DFT results

Experiment gives TiCu (P4/nmm) a volume of 14.22 Å³/atom (diffraction). When gamma-TiCu in P4/nmm is calculated with r2SCAN, the volume is 14.1 Å³/atom.
We ran r2SCAN on Zn<sub>3</sub>(SO<sub>4</sub>)<sub>2</sub>S in C2 and found that its volume is 14.5 Å³/atom.
We ran PBE on Ag3SeI in Cc and found that its volume is 25.7 Å³/atom.
When AlMoO<sub>3</sub> in R-3 is calculated with r2SCAN, the volume is 9.7 Å³/atom.
We ran r2SCAN on Ni3InPbS2 in R-3m and found that its volume is 17.1 Å³/atom.
Experiment gives LiZnP (F-43m) a volume of 16.08 Å³/atom (diffraction). When LiZnP in F-43m is calculated with PET-OMAD-S (machine-learned potential), the volume is 15.2 Å³/atom.
When Ge<sub>2</sub>Si in I4/mmm is calculated with r2SCAN (remark: doubtful: it relaxed to a cell whose proportions differ from the given one's by over 8%), the volume is 19.1 Å³/atom.
Experimentally, Mo2O3(PO4)2 (Pnma) has a volume of 13.79 Å³/atom (diffraction). When Mo<sub>2</sub>O<sub>3</sub>(PO<sub>4</sub>)<sub>2</sub> in C2/m is calculated with r2SCAN+U, the volume is 13.1 Å³/atom.
We ran r2SCAN+rVV10 on Cr(SH)S in R3m and found that its volume is 16.1 Å³/atom.
When AuAlS<sub>2</sub> in I-42d is calculated with r2SCAN, the volume is 20.8 Å³/atom.
Measurements on RbSm2CuSe4 (Cmcm) find a volume of 27.01 Å³/atom (diffraction). When RbSm<sub>2</sub>CuSe<sub>4</sub> in Cmcm is calculated with PBEsol, the volume is 26.4 Å³/atom.
Measurements on CsNdNb2O7 (Pmc21) find a volume of 15.13 Å³/atom (diffraction). When polar Dion–Jacobson phase CsNdNb<sub>2</sub>O<sub>7</sub> is calculated with r2SCAN, the volume is 15.3 Å³/atom.
Experimentally, CsAlO2 (Fd-3m) has a volume of 16.60 Å³/atom (diffraction). When cesium aluminate in Fd-3m is calculated with r2SCAN, the volume is 16.8 Å³/atom.
Experiment gives Ru2P (Pnma) a volume of 13.09 Å³/atom (diffraction). When diruthenium phosphide in Fm-3m is calculated with r2SCAN, the volume is 14.0 Å³/atom.
When Zr2Os3Si in P63/mmc (no spin) is calculated with PBE, the volume is 16.4 Å³/atom.
We ran LDA on Pb<sub>2</sub>Si in Fm-3m and found that its volume is 28.0 Å³/atom.
As measured, GaN (P63mc) has a volume of 11.52 Å³/atom (diffraction). When GaN in C2/m is calculated with PET-OMAD-S (machine-learned potential), the volume is 11.9 Å³/atom.
When Li4SeS2 in P4mm is calculated with r2SCAN, the volume is 19.4 Å³/atom.
Experimentally, Na2Ca3Ta2O9 (R32) has a volume of 13.77 Å³/atom (293 K, diffraction). When Na2Ca3Ta2O9 in R32 is calculated with PBE, the volume is 14.4 Å³/atom.
When PtIn in P2<sub>1</sub>3 is calculated with PBE, the volume is 18.5 Å³/atom.
Experiment gives Ni3Pb2S2 (R-3m) a volume of 17.51 Å³/atom (diffraction). When Ni<sub>3</sub>Pb<sub>2</sub>S<sub>2</sub> in R-3m is calculated with r2SCAN, the volume is 17.8 Å³/atom.
When LiTm<sub>2</sub>PS<sub>2</sub> in P-3m1 is calculated with r2SCAN, the volume is 20.4 Å³/atom.
When NiCrO<sub>3</sub> in R3c is calculated with r2SCAN+rVV10, the volume is 9.2 Å³/atom.
Experiment gives BaGe2 (I41/amd) a volume of 27.93 Å³/atom (diffraction). We ran r2SCAN on BaGe2 in P-3m1 and found that its volume is 27.9 Å³/atom.
In experiments on In (I4/mmm) at ambient pressure, the volume is 25.49 Å³/atom (diffraction). We ran PW91 on indium in I4/mmm (external pressure of 2 GPa) and found that its volume is 26.1 Å³/atom.
As measured, unstrained AlAs (F-43m) has a volume of 22.67 Å³/atom (diffraction). We ran PBEsol on aluminum arsenide (uniaxial [001] strain of +0.8%) and found that its volume is 23.0 Å³/atom.
When Tl<sub>4</sub>Nb<sub>2</sub>O<sub>7</sub> in P-3m1 is calculated with r2SCAN, the volume is 20.5 Å³/atom.
When Cr<sub>3</sub>V<sub>2</sub>O<sub>10</sub> in P2<sub>1</sub>/c is calculated with r2SCAN+U, the volume is 9.8 Å³/atom.
Measurements on Si (Fd-3m) find a volume of 20.02 Å³/atom (diffraction). We ran LDA on silicon and found that its volume is 19.8 Å³/atom.
As measured, BaLaCuTe3 (Pnma) has a volume of 32.60 Å³/atom (diffraction). When BaLaCuTe<sub>3</sub> in Cmcm is calculated with PBE, the volume is 34.0 Å³/atom.
We ran r2SCAN+rVV10 on Li6MgO in R-3m and found that its volume is 16.2 Å³/atom.
We ran r2SCAN on Pa2SnH4 in I4/mcm and found that its volume is 12.9 Å³/atom.